DFT results

We ran DFT (r2SCAN) on Hf9Re4B (P63/mmc) and found that its theoretical band gap is 0.00 eV. When Cu3Sn(100) [Pmmn] on top of InGaZnO4(11-20) [R3m] is calculated with r²SCAN+rVV10, the shortest distance across is 2.07 Å and the interface dipole is 0.22 eV. When Ca2Zn2Sn (Cmmm) is calculated with DFT (r2SCAN), the electrons per atom (filled shells, Zn 3d) is 10, the band centre from the Fermi level (filled shells, Zn 3d) is -7.57 eV, the electrons per atom (filled shells, Sn 5s) is 1.7, the band centre from the Fermi level (filled shells, Sn 5s) is -7.22 eV, the electrons per atom (filled shells, Sn 5p) is 3.9 and the band centre from the Fermi level (filled shells, Sn 5p) is -2.01 eV. We ran DFT (r2SCAN) on BaCaGe (Pnma) (calculated at 300 K) and found that its lattice thermal conductivity is 1.3 W/(m K), its isotopically pure lattice thermal conductivity is 1.4 W/(m K), its lattice thermal conductivity in 100 nm grains is 0.95 W/(m K), its lattice thermal diffusivity is 1.1 mm²/s, its isochoric heat capacity is 1.21 MJ/(m³ K) and its heat capacity weighted anharmonic linewidth percent of frequency is 2.3. When YPtCuGe2 (I-4m2) is calculated with DFT (r2SCAN), the mean Bader charge (Y) is 1.75 e, the mean Bader charge (Pt) is -1.14 e, the mean Bader charge (Cu) is 0.01 e and the mean Bader charge (Ge) is -0.31 e. When La2Mg5Si3 (P4mm) is calculated with DFT (r2SCAN), the theoretical band gap is 0.00 eV. We ran r²SCAN with HSE06 band edges on a chlorine-for-fluorine substitution (Cl_F) in ZnRhF5 (C2/c) (4e site at (0, 0.12, 0.25), most favorable growth conditions for the defect) and found that its formation energy with Fermi level in mid gap is 0.58 eV. As measured, Li4Ti5O12 (alloy, Fd-3m) has a band gap of 3.14 eV (film, 295 K, spectroscopic ellipsometry). When Li4Ti5O12 (C2/c) is calculated with hybrid DFT (HSE06), the theoretical band gap is 4.43 eV. We ran DFT (r2SCAN) on BaSr3Sn4O12 (Pm) and found that its energy above hull is 10 meV/atom, its cohesive energy is 5.19 eV/atom, its density is 6.57 g/cm³ and its formation energy with spin-orbit coupling is -2.462 eV/atom. When Ag2HgGeTe2Se2 (C2) is calculated with r²SCAN+rVV10, the vibrational free energy (50 K) is 18 meV/atom, the vibrational free energy (100 K) is 9 meV/atom, the vibrational free energy (200 K) is -23 meV/atom, the vibrational free energy (298 K) is -67 meV/atom, the vibrational free energy (600 K) is -246 meV/atom and the vibrational free energy (1000 K) is -542 meV/atom. We ran DFT (r2SCAN) on NaCa3TaO6 (R-3c) and found that its shear modulus is 58 GPa and its Young's modulus is 146 GPa. In the lab, MnB (orthorhombic, Pnma) shows a density of 6.45 g/cm³. We ran DFT (r2SCAN) on CrB-type manganese monoboride and found that its density is 6.54 g/cm³, its energy above competing phases is 11 meV/atom, its cohesive energy is 5.17 eV/atom and its states at Fermi level is 0.31 per eV per atom.